[PBEsol+DMFT] orthorhombic VNiAs (space group Pnma), uniaxially strained by +3% along [100], zero transverse strain: largest lasting moment of a d shell in the paramagnet = 0.342 μB, largest instantaneous moment of a d shell = 1.958 μB, mass enhancement of the quasiparticles = 1.389
[r2SCAN+rVV10 with HSE06 band edges] B1 PbTe, O substituting for Te, in the growth environment that most promotes this defect: formation energy with Fermi level at valence band top (charge +2) = 1.79 eV, formation energy with Fermi level at valence band top (charge 0) = 0.98 eV, formation energy with Fermi level at valence band top (charge -1) = 2.22 eV, formation energy with Fermi level at valence band top (charge -2) = 3.02 eV
[r2SCAN meta-GGA] Cs2SO4 (space group Pnma), self-trapped hole: trapping energy = 0.98 eV, level above valence band = 2.32 eV, distortion energy = 1.34 eV
[r2SCAN+rVV10 with HSE06 band edges] Sr2MgSb2 (space group Cmc21), Sb vacancy, site 4a at 0 0.44 0.79: emission width at 300 K (electron capture at charge +2) = 0.31 eV
[r2SCAN meta-GGA] orthorhombic LaFe₅Ga₇ (space group Imm2): electrons per atom (filled shells, Ga 4s) = 1.1, band centre from the Fermi level (filled shells, Ga 4s) = -6.73 eV, electrons per atom (filled shells, Ga 4p) = 2.3, band centre from the Fermi level (filled shells, Ga 4p) = -3.87 eV
[r2SCAN meta-GGA] K2PbO3 (space group Cmc21), at 300 K: median speed (heat carriers along the best direction) = 2.0 km/s, median lifetime (heat carriers along the best direction) = 3.3 ps
[r2SCAN+rVV10] rhombohedral Sr₈PtN₄ (space group R3̄m): mean Bader charge (Sr) = 1.22 e, mean Bader charge (Pt) = -1.91 e, mean Bader charge (N) = -1.97 e
[HSE06 + spin-orbit coupling] GaAs0.5Sb0.5/InP on InP(001): electron barrier from the first layer into the second = -0.154 eV, hole barrier from the first layer into the second = 0.797 eV, calculated first layer's gap = 0.741 eV, calculated second layer's gap = 1.384 eV; vs lab value: the interface of GaAs0.5Sb0.5 with InP: valence band offset 0.62 eV (GaAs0.5Sb0.5's edge is the higher, approximate, type-II alignment)
[r2SCAN meta-GGA] orthorhombic Ti₃TaNb₄ (space group Immm): states at Fermi level with spin-orbit coupling = 1.38 per eV per atom, cohesive energy with spin-orbit coupling = 5.82 eV/atom
[r2SCAN with HSE06 band edges] Ni4B3 on H-terminated diamond(001) (remark: this method failed its lab check): electron barrier = 4.94 eV, hole barrier = 0.36 eV
[r2SCAN+rVV10] non-crystalline Ge₄₀Si₂₇Se₃₃ (remark: a learned potential made the glass): density = 4.23 g/cm³
[HSE06 hybrid DFT] rhombohedral Bi (space group R-3m), -1.6% biaxial strain in the (11-20) plane: lowest optical phonon at the zone centre (negative if imaginary) = 89.37 cm⁻¹
[r2SCAN+rVV10] rhombohedral Mo₃Te₄ (space group R3̄): volume = 25.6 Å³/atom; vs lab value: volume 24.94 Å³/atom (293 K, diffraction)
[r2SCAN meta-GGA] Ba3Zn2Sn2 (space group C2/m): calculated band gap = 0.00 eV
[r2SCAN+SOC] cubic ZrRuCuAl (space group F4̄3m): density of states within about 0.2 eV of the Fermi level = 0.552 states/eV per atom
[r2SCAN+rVV10] tetragonal Ti₄TaCo₃ (space group P4/mmm): density of states within about 0.2 eV of the Fermi level = 0.975 states/eV per atom
[r2SCAN+D3(BJ)] monoclinic RbNaMgO₂ (space group C2/c), at a pressure of 20 GPa: mean electronic relative permittivity = 2.899, long-wavelength refractive index (mean over directions) = 1.702
[r2SCAN+rVV10] amorphous Sn60Zn40 oxide (remark: a learned potential made the glass; this method failed its lab check; its conductivities tend to be low): Allen-Feldman thermal conductivity at 300 K = 0.839 W/(m K), thermal diffusivity at 300 K = 0.324 mm²/s
[DFT-LDA] tetragonal Ti₃In (space group I4/mmm), uniaxially strained by +2% along [001]: lowest optical phonon at the zone centre (negative if imaginary) = 125.8 cm⁻¹
[r2SCAN+U] CdZnCo2F8 (space group Cmmm): highest phonon frequency = 520 cm-1, highest longitudinal phonon frequency at gamma = 514 cm-1, mean phonon frequency = 251 cm-1, Debye temperature of the mean phonon frequency = 481 K, widest phonon gap = 0 cm-1, zero point energy = 46.6 meV/atom
[r2SCAN meta-GGA] trigonal CaMgPd₂Si₂ (space group P3̄m1), uniaxially strained by +1% along [112̄0]: density of states within about 0.2 eV of the Fermi level = 0.392 states/eV per atom, energy relative to the unstrained cell = 0.879 meV/atom, uniaxial stress, positive in tension = 1.440 GPa
[DFT (PBEsol)] tetragonal MgNiPtIn (space group P4/mmm): energy of formation = -0.43 eV/atom
[r2SCAN meta-GGA] LiSrSnN (space group I4mm): quadrupole coupling size (Sr) = 96.6 MHz, highest NQR line (Sr) = 16.1 MHz, field gradient Vzz (Sn) = -16.1 ×10²¹ V/m², field gradient's asymmetry (Sn) = 0.00, field gradient Vzz (N) = 4.82 ×10²¹ V/m², field gradient's asymmetry (N) = 0.00
[r2SCAN+U] monoclinic NiAu₂AlO₆ (space group C2/c): mean electron mass = 3.40 m_e